Computed values

monoclinic AlBa<sub>2</sub>CuF<sub>9</sub> (No. 4) | r2SCAN+U | volume per atom: 14.0 Å3/atom
C15H10O6Zn (P2/c) | r2SCAN+rVV10 | volume per atom: 9.6 Å3/atom
orthorhombic Co<sub>2</sub>F<sub>8</sub>MgNa (No. 65) | r2SCAN+U | volume per atom: 11.7 Å3/atom
monoclinic AuO<sub>2</sub>Sr (No. 12) | PET-OMAD-S (machine-learned potential) | volume per atom: 15.4 Å3/atom
tetragonal Na<sub>2</sub>O<sub>7</sub>P<sub>2</sub>Zn (No. 136) | r2SCAN | volume per atom: 12.7 Å3/atom [experimental value: volume = 12.65 Å³/atom (diffraction)]
orthorhombic Cr<sub>2</sub>Ge<sub>2</sub>Np (No. 71) | r2SCAN | volume per atom: 18.4 Å3/atom
rhombohedral Ni<sub>3</sub>O<sub>6</sub>Pd (No. 146) | r2SCAN+U | volume per atom: 9.7 Å3/atom
hexagonal CaRh<sub>6</sub>Si<sub>4</sub> (No. 187) | r2SCAN | volume per atom: 14.4 Å3/atom
orthorhombic In<sub>3</sub>SbTe<sub>2</sub> (No. 71) | optB88-vdW | volume per atom: 30.3 Å3/atom
monoclinic ordered Sn<sub>0.5</sub>Ge<sub>0.5</sub>S<sub>0.5</sub>Se<sub>0.5</sub> (No. 6) | LDA | volume per atom: 22.5 Å3/atom
orthorhombic Ba<sub>2</sub>BiO<sub>6</sub>Ta (No. 25) | PBEsol | volume per atom: 17.4 Å3/atom
AlNTi<sub>2</sub> MAX phase, -1% uniaxial strain along [1-100] | PBEsol | volume per atom: 12.8 Å3/atom
C6H6O7 (P212121), at 1 GPa | PET-MAD-S 1.6+D3(BJ) (machine-learned potential) | volume per atom: 8.8 Å3/atom [experimental value: C6H6O7 (P212121) at ambient pressure: volume = 9.64 Å³/atom (292 K, diffraction)]
cubic Cu<sub>3</sub>V (No. 221) | r2SCAN | volume per atom: 12.6 Å3/atom
ScRh6Ga5 (Cmmm) | r2SCAN | volume per atom: 13.9 Å3/atom
hexagonal B<sub>4</sub>CaW (No. 191) | r2SCAN | volume per atom: 10.0 Å3/atom
tetragonal BSc<sub>2</sub>SnY (No. 123) | r2SCAN | volume per atom: 21.9 Å3/atom
orthorhombic AuCaPt (No. 74) | r2SCAN | volume per atom: 19.8 Å3/atom
wurtzite ZnTe (P63mc) | r2SCAN | volume per atom: 28.6 Å3/atom [experimental value: volume = 27.59 Å³/atom (diffraction)]
Ag2MnSiSe4 (Pc) | r2SCAN | volume per atom: 24.9 Å3/atom
cubic N<sub>4</sub>SiTa<sub>3</sub> (No. 221) | r2SCAN | volume per atom: 10.6 Å3/atom
NaSbSe2 (R-3m) | PET-OMat-S+D3(BJ) (machine-learned potential) | volume per atom: 25.0 Å3/atom
tetragonal Al<sub>4</sub>Ca<sub>2</sub>CuGe<sub>2</sub> (No. 139) | r2SCAN | volume per atom: 19.4 Å3/atom
rhombohedral AcCl<sub>6</sub>Na<sub>2</sub>Rb (No. 146) | r2SCAN+rVV10 | volume per atom: 29.4 Å3/atom
trigonal AcBr<sub>6</sub>CdNa (No. 163) | r2SCAN+rVV10 | volume per atom: 33.2 Å3/atom
monoclinic CuGa<sub>2</sub>Ti (No. 12) | SOGGA11 | volume per atom: 15.4 Å3/atom
monoclinic Br<sub>7</sub>MoTl<sub>3</sub> (No. 8) | r2SCAN+U+rVV10 | volume per atom: 31.4 Å3/atom
K2NpBr6 (P-31m) | r2SCAN+rVV10 | volume per atom: 38.5 Å3/atom
monoclinic Cl<sub>4</sub>F<sub>2</sub>NpRb<sub>2</sub> (No. 12) | r2SCAN+rVV10 | volume per atom: 26.1 Å3/atom
monoclinic C<sub>10</sub>H<sub>6</sub>N<sub>2</sub>O<sub>4</sub>S<sub>2</sub> (No. 14) | r2SCAN+rVV10 | volume per atom: 11.0 Å3/atom [experimental value: volume = 11.78 Å³/atom (293 K, diffraction)]
tetragonal AuIn<sub>3</sub>Pd<sub>4</sub> (No. 123) | r2SCAN+rVV10 | volume per atom: 16.8 Å3/atom
orthorhombic AgAu<sub>3</sub>Nb<sub>6</sub> (No. 38) | r2SCAN | volume per atom: 17.7 Å3/atom